* Rb2MgU2S6 (C2/m, No. 12): r2SCAN+rVV10 electric field gradient Vzz at Rb -6.20 ×10²¹ V/m², η of the EFG at Rb 0.09, Rb quadrupolar coupling magnitude 20.0 MHz, highest Rb NQR frequency 10.0 MHz, electric field gradient Vzz at Mg -0.46 ×10²¹ V/m², η of the EFG at Mg 0.48
* Ge2BiAsSe2 (P21/m, No. 11), 2 + 2 superlattice: LDA electronic density of states near the Fermi level (within about 0.4 eV) 0.146 states/eV per atom
* hexagonal La2O3 (P-3m1), Ge on La's site next to N on O's site: HSE06 (remark: Ge_La–N_O(+6) may not be converged) net magnetic moment of the defect with charge +6 0 μ_B
* L21 ScCu2Ga: r2SCAN ωp 5.1 eV, root-mean-square Fermi velocity 0.66 ×10⁶ m/s, sum of the spin-up and spin-down DOS at the Fermi energy 0.33 per eV per atom, electron-phonon coupling parameter λep 0.36, transport e-ph coupling strength (λtr) 0.39, phonon energy at which the cumulative transport electron-phonon coupling reaches half its total 11 meV
* SrMg2In (F-43m, No. 216): r2SCAN frequency of the lowest Γ-point optical mode (negative values denote imaginary frequencies) 108.9 1/cm
* Cu2GeSe3 (010) (Cc)/SrTiO3 (110) (Pm-3m) interface: r2SCAN+rVV10 with HSE06 band edges valence band step from the substrate to the film 2.87 eV, conduction band step from the substrate to the film 0.02 eV
* Ruddlesden-Popper Ca4Ti3O10: r2SCAN largest phonon frequency in the Brillouin zone 809 1/cm, centroid of the phonon DOS 341 1/cm, TD derived from the average phonon frequency 655 K, maximum phonon gap width Δω_max 54 1/cm, zero-point energy 63.5 meV per atom, gravimetric heat capacity at constant volume (298 K) 0.718 J g⁻¹ K⁻¹
* CaZnSnF6 (P312, No. 149): r2SCAN K/G 4.59, longitudinal wave velocity 4.47 km s⁻¹, S-wave velocity VS 1.84 km s⁻¹, average acoustic velocity 2.08 km s⁻¹, TD 249 K, minimum phonon thermal conductivity 0.74 W/m-K
* pyrite-type GeN2 (Pa-3, No. 205): r2SCAN computed lowest direct bandgap 3.401 eV
* Li4Bi3 (Pmmm, No. 47): vdW-DF3-opt2 magnetization M 0.00 μB per atom
* FeNi3 (Imm2, No. 44): r2SCAN magnetic moment at the Fe site 3.02 μ_B [experiment: FeNi3 (Pm-3m): ordered moment 2.75 μB (for Fe, neutron diffraction)]
* La8Si5Sb (I-4): r2SCAN reflectivity at 450 nm 44 %, reflectivity at 550 nm 43 %, reflectivity at 633 nm 43 %, reflectivity at 650 nm 43 %
* CrSb3(PO4)6 (R3, No. 146): r2SCAN+U vibrational free energy F_vib at T = 50 K 96 meV per atom, vibrational free energy F_vib at T = 100 K 95 meV per atom, vibrational free energy F_vib at T = 200 K 88 meV per atom, vibrational free energy F_vib at T = 298 K 76 meV per atom, vibrational free energy F_vib at T = 600 K 6 meV per atom, vibrational free energy F_vib at T = 1000 K -136 meV per atom
* SrPdZn4 (F-43m, No. 216): PBEsol Hill shear modulus 26.67 GPa, polycrystalline Young's modulus (Hill) 72.19 GPa, C11 129.1 GPa, C12 58.33 GPa, C44 22.06 GPa, ν_VRH 0.353
* Ti3Al (0001) (P63/mmc) on a CaF2 (111) (Fm-3m) substrate: r2SCAN+rVV10 d_min (film–substrate) 2.09 Å, dipole-induced potential shift at the interface 1.69 eV
* AgCd2GaS4 (Pmn21), F on S's site, site 4b at 0.23 0.67 0.61, in the growth that favours it most: r2SCAN with HSE06 band edges formation energy in the +1 charge state with the Fermi level at the valence band maximum -0.16 eV, formation energy in the -1 charge state with the Fermi level at the valence band maximum 3.79 eV
* SrMoAsO6 (P312, No. 149): r2SCAN+U electric field gradient Vzz at Sr -2.47 ×10²¹ V/m², η of the EFG at Sr 0.00, Sr quadrupolar coupling magnitude 18.2 MHz, highest Sr NQR frequency 3.04 MHz, electric field gradient Vzz at Mo -12.9 ×10²¹ V/m², η of the EFG at Mo 0.06
* Sb4O5F2 (P21/c, No. 14): HSE06 computed Eg (direct) 4.25 eV, computed fundamental gap including spin–orbit effects 3.83 eV, computed spin-orbit-corrected direct band-gap energy 4.15 eV
* Zr3ZnAl2 (P4/mmm): r2SCAN reflectivity at 450 nm 50 %, reflectivity at 550 nm 49 %, reflectivity at 633 nm 51 %, reflectivity at 650 nm 52 %
* Cu3NbSe4 (100) (P-43m)/Cu2CdSnS4 (001) (I-42m) interface: r2SCAN+rVV10 with HSE06 band edges valence band step from the substrate to the film -0.230 eV, conduction band step from the substrate to the film 0.849 eV
* rutile SnO2 (P42/mnm), F on O's site next to a vacancy of Sn: HSE06 (remark: the host may rearrange around F_O–v_Sn(+1); F_O–v_Sn can rearrange into a lower defect; v_Sn(0) can rearrange into a lower defect; the host may rearrange around v_Sn(0); v_Sn can rearrange into a lower defect) binding energy Eb (F_O⁺¹ + v_Sn⁰ ⇌ (F_O-v_Sn)⁺¹, energy cost of separating the pair) 1.48 eV
* Li10Mg4O9 (P42/nmc): HSE06 magnetization M 0.00 μB per atom
* K2S2 (P-62m, No. 189), at 300 K: r2SCAN+rVV10 50% thermal conductivity accumulation frequency 49 1/cm, 90% thermal conductivity accumulation frequency 113 1/cm
* Zr2C (Pnma, No. 62): r2SCAN L* 68, CIELAB a* 1, CIELAB yellow-blue coordinate b* 0.00, CIELAB chroma 1
* Pt3O4 (Pm-3n), -0.5% uniaxial strain along [001]: r2SCAN (remark: doubtful) electronic density of states near the Fermi level (within about 0.4 eV) 0.618 states/eV per atom
* Be2CuScTe4 (I-42m): r2SCAN heat of formation -0.56 eV atom⁻¹
* MgZnS2 (P-4m2, No. 115): r2SCAN+rVV10 LTC in the direction of easiest heat flow at 300 K from the phonon Boltzmann equation at the r2SCAN level 19.18 W/m-K, gain in phonon thermal conductivity at 300 K on removing isotope scattering (r2SCAN with a dispersion correction) 5.1 %
* La4SiTe3 (P2/c, No. 13): r2SCAN+rVV10 Fermi-level DOS including spin-orbit effects 0.43 per eV per atom
* alpha-V2O5 (Pmmn, No. 59), substitutional Cl impurity at the O site, site 4e at 0.25 0.1 0.49, in the growth that favours it most: r2SCAN+rVV10 with HSE06 band edges (remark: further charges may be stable) formation energy in the 0 charge state with the Fermi level at the valence band maximum 1.75 eV
* Ag2CdSiS2Se2 (C2, No. 5), -1.6% uniaxial strain along [010]: HSE06 electron band mass 0.18 mₑ
* Tl3Mn2PuSe6 (C2/m): r2SCAN+rVV10 mean atoms-in-molecules (AIM) charge on Tl 0.53 e, mean atoms-in-molecules (AIM) charge on Mn 1.19 e, mean atoms-in-molecules (AIM) charge on Pu 1.77 e, mean atoms-in-molecules (AIM) charge on Se -0.96 e
* CaMnCoC2 (I-4m2, No. 119): r2SCAN electric field gradient Vzz at C 1.30 ×10²¹ V/m², η of the EFG at C 0.98